Computed values

r2SCAN+rVV10 predicts that Rb$_{4}$OSe (Fddd) has a hole mass (along b) of 12 m_e, a hole mass (along a) of 20 m_e and a hole mass (along c) of 25 m_e. r²SCAN predicts that Zn$_{2}$ScPd$_{2}$ (C2/m) has a density of 8.145 g/cm³, a mean distance to the nearest neighbour of 2.618 Å, a lattice constant a of 7.698 Å, a lattice constant b of 4.500 Å, a lattice constant c of 4.922 Å and a β of the conventional cell of 111.7 °. r2SCAN+rVV10 with HSE06 band edges predicts that Ge vacancy in Ba2GeP2 (P21/c) (in the growth that favours it most) has a formation energy with Fermi level at valence band top (charge +2) of 0.11 eV, a formation energy with Fermi level at valence band top (charge +1) of 0.58 eV, a formation energy with Fermi level at valence band top (charge 0) of 1.11 eV, a formation energy with Fermi level at valence band top (charge -1) of 1.90 eV, a formation energy with Fermi level at valence band top (charge -2) of 3.03 eV and a formation energy with Fermi level at valence band top (charge -3) of 4.11 eV. r²SCAN gives ScPd$_{6}$Al (P4/mmm) an interband ε2 (0.5 eV) of 48, an interband ε2 (0.75 eV) of 40, an interband ε2 (1 eV) of 26, an interband ε2 (1.25 eV) of 28, an interband ε2 (1.5 eV) of 24 and an interband ε2 (2 eV) of 29. WC gives RbSrSb (P4/nmm) (on the lattice of RbSrAs) a computed band gap of 1.54 eV. TPSSh gives ordered Hf$_{0.5}$Ti$_{0.5}$O$_{2}$ (I4$_{1}$md) a computed band gap of 3.38 eV. Experiment gives Hf0.5Ti0.5O2 (orthorhombic, Pbcn) an optical gap of 3.42 eV (film, as deposited, indirect allowed transition, XPS Hf:Ti 0.48:0.52, optical absorption). r²SCAN gives Ti5NbZn6 (Immm) a resistivity times mean free path along worst axis of 32.4 ×10⁻¹⁶ Ω m². r²SCAN predicts that CeNi$_{2}$P$_{2}$ (I4/mmm) (-0.8% biaxial strain in the (100) plane) has an energy relative to the unstrained cell of 1.761 meV/atom and a mean in-plane stress, positive in tension of -2.412 GPa. r2SCAN+rVV10 predicts that P42/mnm RuO2(100) on Fm-3m BaF2(110) has a shortest distance across of 2.10 Å and an interface dipole of 3.27 eV. r²SCAN predicts that Nb$_{2}$W$_{3}$Mo$_{2}$ (C2/m) has a volume of 16.3 Å³/atom. r2SCAN with HSE06 band edges predicts that O-site Cl in Ba$_{5}$Pt$_{2}$O$_{9}$ (P321) (site 6g at 0.18 0.49 0.03, in the growth that favours it most) has a formation energy with Fermi level at valence band top (charge 0) of 2.41 eV and a formation energy with Fermi level at valence band top (charge -1) of 4.31 eV. rVV10 predicts that a 2D form of MoTe$_{2}$ (P$\bar{6}$m2) (2 layers) has a hole mass (harmonic mean over directions) of 0.705 m_e. r²SCAN predicts that N-site C neighboring Si-site P in sinoite (Si$_{2}$N$_{2}$O) has a lowest energy found relative to the nearest pair (charge 0, 3.21 Å apart) of 1.01 eV, a lowest energy found relative to the nearest pair (charge 0, 3.23 Å apart) of 1.04 eV, a lowest energy found relative to the nearest pair (charge 0, 3.47 Å apart) of 1.02 eV, a lowest energy found relative to the nearest pair (charge 0, 3.89 Å apart) of 1.06 eV and a lowest energy found relative to the nearest pair (charge 0, 3.9 Å apart) of 1.06 eV. r2SCAN+rVV10 predicts that a film of tetragonal NbAs(001) on cubic Nb(110) has a shortest distance across of 2.57 Å. r²SCAN gives the 193Ir Mössbauer parameters of La$_{3}$IrAg$_{2}$ (Cmmm) an isomer shift against Ir metal (Ir) of 2.25 mm/s. GGA-PBEsol predicts that MnInCd (Pmmm) has a volume of 20.8 Å³/atom. HSE predicts that As-site O neighboring an Al vacancy in cubic AlAs has a net spin moment (charge +1) of 1 μB, a net spin moment (charge -1) of 1 μB and a net spin moment (charge -2) of 0 μB. r2SCAN+U+rVV10 gives InVTe$_{2}$O$_{8}$ (P2$_{1}$/c) a bulk modulus of 51 GPa. r2SCAN with HSE06 band edges predicts that P vacancy in AgGeSiP3 (Cm) (site 2a at 0.5 0 0.29, in the growth that favours it most) has a formation energy with Fermi level at valence band top (charge 0) of 0.48 eV, a formation energy with Fermi level at valence band top (charge -1) of 0.53 eV and a formation energy with Fermi level at valence band top (charge -3) of 1.60 eV. DD-r2SCANH with spin-orbit coupling predicts that Ba$_{2}$ScSbO$_{6}$ (Fm$\bar{3}$m) has a computed band gap of 6.44 eV. Experimentally, it has a band gap of 4.2 eV (powder, diffuse reflectance). r²SCAN predicts that tetragonal Tb$_{2}$Ge$_{2}$O$_{7}$ has a nearest neighbours (Ge–O) of 1.74 Å and a nearest neighbours (Tb–O) of 2.23 Å. r2SCAN+U predicts that BiFeIn$_{2}$O$_{6}$ (R3) (at 300 K) has a frequency below which heat is carried in 100 nm grains (50%) of 56 cm-1 and a frequency below which heat is carried in 100 nm grains (90%) of 201 cm-1. r²SCAN predicts that NiZn$_{2}$In (Cmcm) has a shear modulus of 33.1 GPa, a Young's modulus of 88.1 GPa, a Poisson ratio of 0.33, a density of 8.05 g/cm³, a hydrostatic bulk modulus of 87.3 GPa and a universal anisotropy index of 2.0. AM05 predicts that Cs$_{2}$Rb$_{2}$HgSb$_{2}$ (R$\bar{3}$m) (remark: doubtful: it includes the strain energy of another functional's geometry) has a formation energy of -0.43 eV/atom. r²SCAN gives Nd$_{2}$AlO$_{3}$N (I4mm) an electrons per atom (filled shells, N 2p) of 4.2 and a band centre from the valence band top (filled shells, N 2p) of -1.18 eV. r²SCAN predicts that Pt-site Al in Cu3Au-type Pt$_{3}$In (1 in 24) has a substitution energy of -1.75 eV. r²SCAN predicts that a BaCa$_{2}$PN(10$\bar{1}$1) slab (P6$_{3}$/mmc) (remark: may be polar) has a surface energy of 0.81 J/m2. GGA-PBEsol gives a neutral vacancy on the Sr sublattice (V_Sr) in SrZnBi2 (I4/mmm, No. 139) (calculated in a cell of 32 atoms) (remark: doubtful: it relaxed to a cell whose proportions differ from the given one's by over 8%) a density of states within about 0.4 eV of the Fermi level of 0.333 states/eV per atom. HSE gives HgGe(PO$_{4}$)$_{2}$ (C2/m) a computed band gap of 4.45 eV. r2SCAN+rVV10 gives Y4AuBiSe2 (P2/m) a mean Bader basin volume (Y) of 16.4 Å³, a mean Bader basin volume (Au) of 36.9 Å³, a mean Bader basin volume (Bi) of 41.1 Å³ and a mean Bader basin volume (Se) of 32.7 Å³. r²SCAN predicts that La4Au2N (I4/mmm) has a colour CIELAB (L*) of 78, a colour CIELAB (a*) of 1, a colour CIELAB (b*) of 9 and a colour CIELAB (C*) of 9. r²SCAN gives Li$_{3}$ClI$_{2}$ (Imm2) (+1.5% biaxial strain in the (001) plane) (remark: without LO-TO splitting) a highest zone-center phonon of 349 cm-1.